{"formula": "monoclinic LiVO3", "sg": "C2/c", "xc": "r²SCAN", "mass per unit volume [g/cc]": 3.03, "expt.": "density = 3.0005 g/cm³ (monoclinic)"}
{"formula": "Mn₇Co", "sg": "Im-3m", "case": "(1 1 0) facet", "xc": "r²SCAN", "surface formation energy [J m-2]": 1.6}
{"formula": "Ti₃MoGa₄", "sg": "Pmn2₁", "xc": "r²SCAN", "unscreened Drude plasma energy [eV]": 2.32, "lowest of the three principal unscreened plasma energies [eV]": 2.20, "lowest plasmon frequency [eV]": 17.45, "solar-weighted absorptance of an optically thick sample [%]": 45, "luminous transmittance of a 10 nm thick film [%]": 21, "width of the hyperbolic frequency range [eV]": 0.00}
{"formula": "FeCoIr₃", "sg": "R3m", "xc": "r²SCAN", "computed energy gap including spin-orbit interaction [eV]": 0.00}
{"formula": "Sr₃CaMnO₆", "sg": "R-3c", "xc": "HSE", "highest Mn on-site moment magnitude within atom-centered spheres [μB]": 2.70}
{"formula": "zinc triflate", "sg": "R-3", "xc": "r2SCAN+SOC", "valence-band spin splitting [meV]": 0.00, "valence-band spin-splitting coefficient α [eV Å]": 0.00, "conduction band spin-splitting energy [meV]": 0.00, "spin-splitting coefficient α for conduction electrons [eV Å]": 0.00}
{"formula": "KAs", "sg": "P2₁2₁2₁", "xc": "r2SCAN+rVV10", "atomic volume [Å3/atom]": 30, "expt.": "volume = 34.11 Å³/atom (diffraction)"}
{"formula": "Mg2Al2Te2S3", "sg": "P-3m1", "xc": "r2SCAN+rVV10 and r2SCAN", "frequency of the most intense IR-active phonon [cm⁻¹]": 279, "integrated molar absorption coefficient of the strongest IR band [km/mol]": 1210, "total infrared intensity [km/mol]": 3896, "highest LO frequency of the IR-active modes [cm⁻¹]": 570}
{"formula": "C15 SrPt₂", "xc": "r²SCAN", "superconducting pairing gap [meV]": 0.18, "relative width of the superconducting gap distribution [%]": 68, "λL [nm]": 54, "coherence length in the superconducting state [nm]": 350, "phonon-enhanced Sommerfeld coefficient [mJ/(K² mol of formula units)]": 7.8, "spin-summed density of states at the Fermi energy [per eV per atom]": 0.72}
{"formula": "Ti5VGa6", "sg": "Immm", "case": "(001) surface, 5.8 Å film", "xc": "r²SCAN", "⟨dNN⟩ [Å]": 2.748, "geometric slab thickness excluding atomic radii [Å]": 3.974, "smallest interatomic separation [Å]": 2.693}
{"formula": "Rb₂Ca₂UO₆", "sg": "C2/m", "xc": "r²SCAN", "VB1–VB2 splitting [eV]": 0.03}
{"formula": "NaRuF₆", "sg": "P312", "xc": "GGA-PBEsol", "magnetic moment per atom [μB per atom]": 0.4}
{"formula": "TiTa₆Ru₂", "sg": "C2/m", "xc": "r²SCAN", "unscreened Drude plasma energy [eV]": 4.88, "lowest of the three principal unscreened plasma energies [eV]": 4.16, "lowest plasmon frequency [eV]": 15.54, "solar-weighted absorptance of an optically thick sample [%]": 37, "luminous transmittance of a 10 nm thick film [%]": 14, "width of the hyperbolic frequency range [eV]": 0.00}
{"formula": "Be₄As₂O", "sg": "I-42d", "xc": "r2SCAN+rVV10", "atomic volume [Å3/atom]": 14}
{"formula": "CaMgSbH", "sg": "P4/nmm", "xc": "LDA+SOC", "softest optical mode frequency at q = 0 (negative if unstable) [cm⁻¹]": 92.76}
{"formula": "Ti₂NbC₂", "sg": "C2/c", "xc": "r²SCAN", "Drude plasma frequency [eV]": 3.79, "root-mean-square Fermi velocity [×10⁵ m/s]": 3.94, "resistivity–mean free path product (ρλ) [×10⁻¹⁶ Ω m²]": 14.1, "smallest principal plasma frequency [eV]": 3.13, "largest intraband plasma frequency [eV]": 4.36, "ρλ product along the best axis [×10⁻¹⁶ Ω m²]": 11.2}
{"formula": "BiSbS3", "sg": "Pnma", "xc": "r2SCAN+SOC", "remark": "The undoped crystal's own electrons and holes change the coefficient by 10 μV/K or more up to 10¹⁸ per cm³ at 900 K, and the second set's often at heavier doping and lower temperature too. Those values hang on the gap, and on giving electrons and holes the same relaxation time. r2SCAN usually makes a gap too narrow. HSE06 gives these bands a gap of 1.39 eV", "undoped conductivity σ divided by scattering time τ at 600 K [×10¹⁸ per Ω m s]": 0.00034, "undoped conductivity σ divided by scattering time τ at 900 K [×10¹⁸ per Ω m s]": 0.018}
{"formula": "Y₃Pd₄In₂", "sg": "C2/m", "xc": "r²SCAN", "n(In 5p) per atom summed over filled states": 2.4, "centroid of the occupied In 5p PDOS (EF = 0) [eV]": -2.56}
{"formula": "ordered In₀.₇₅Ga₀.₂₅Te", "sg": "R3m", "xc": "rVV10", "c44 [GPa]": 9.52, "Hill-averaged Poisson ratio": 0.278}
{"formula": "La₂Pd₉Au", "sg": "P4/mmm", "xc": "r²SCAN", "bulk modulus B0 [GPa]": 130}
{"formula": "ordered In₀.₅Ga₀.₅O", "sg": "R-3m", "xc": "r²SCAN", "DOS at the Fermi level [per eV per atom]": 0.017}
{"formula": "CaY₂Zn", "sg": "P4mm", "xc": "r²SCAN", "atomic volume [Å3/atom]": 30}
{"formula": "InGaAlAs3", "sg": "P3m1", "xc": "GGA-PBEsol", "c44 [GPa]": 30.06, "Hill-averaged Poisson ratio": 0.273, "Vickers hardness HV from an empirical formula [GPa]": 5.190, "isotropic aggregate VP [km s⁻¹]": 4.733, "transverse elastic wave velocity in the polycrystal [km s⁻¹]": 2.644, "elastic-constant Debye temperature TD [K]": 301.5}
{"formula": "BaIn2Te2S2", "sg": "Cccm", "xc": "r2SCAN+rVV10", "rms displacement u_rms of Ba along [100] at T = 298 K [Å]": 0.152, "rms displacement of Ba along the b axis at 298 K [Å]": 0.113, "square root of the c-axis mean-square displacement (MSD) of Ba at 298 K [Å]": 0.140, "rms displacement u_rms of In along [100] at T = 298 K [Å]": 0.099, "rms displacement of In along the b axis at 298 K [Å]": 0.146, "square root of the c-axis mean-square displacement (MSD) of In at 298 K [Å]": 0.137}
{"formula": "Mg₁₅V₂O₁₈", "sg": "C2/m", "case": "ion: Cu, by: interstitial, directions: 1", "xc": "r2SCAN+U (on a learned potential's structures, which DFT didn't relax again where its forces were small, with any size correction from that potential's own relaxations)", "lowest energy barrier for long-range migration of interstitial Cu [eV]": 3.54}
{"formula": "1T-zirconium disulfide", "case": "substitutional Cl on the S site (Cl_S), Δμ at the growth limit of lowest defect ΔHf", "xc": "r2SCAN+rVV10 with HSE06 band edges", "remark": "further charges may be stable", "defect formation energy of the +1 charge state for EF at the valence band edge [eV]": -1.24, "defect formation energy of the 0 charge state for EF at the valence band edge [eV]": 0.41}
{"formula": "HfTa₃SiC₂", "sg": "Cmcm", "xc": "r²SCAN", "atomic volume [Å3/atom]": 14}
{"formula": "Ba₂YbAg₅S₆", "sg": "C2/m", "xc": "r²SCAN", "ρλ product along the least favorable axis [×10⁻¹⁶ Ω m²]": 218, "current spin polarisation P [%]": -19}
{"formula": "Ta10W", "sg": "C2/m", "case": "(40-3) surface, ending in Ta10W over Ta10W", "xc": "r²SCAN", "work function φ [eV]": 4.8}
{"formula": "Sc₂HfCu₃", "sg": "Cmmm", "xc": "r²SCAN", "stiffness coefficient c44 [GPa]": 56.3, "stiffness coefficient c55 [GPa]": 55.1, "stiffness coefficient c66 [GPa]": 33.7}
{"formula": "Cs4MoWO4S4", "sg": "C2", "xc": "LDA", "remark": "doubtful: it relaxed to a cell whose proportions differ from the given one's by over 8%", "me* [m_e]": 1.28}
{"formula": "tetragonal BiOI(001)/cubic MgSe(100) heterointerface", "xc": "r2SCAN+rVV10 with HSE06 band edges", "valence band offset ΔEv (positive if lower in MgSe) [eV]": -1.71, "conduction band offset ΔEc (positive if lower in MgSe) [eV]": -2.23}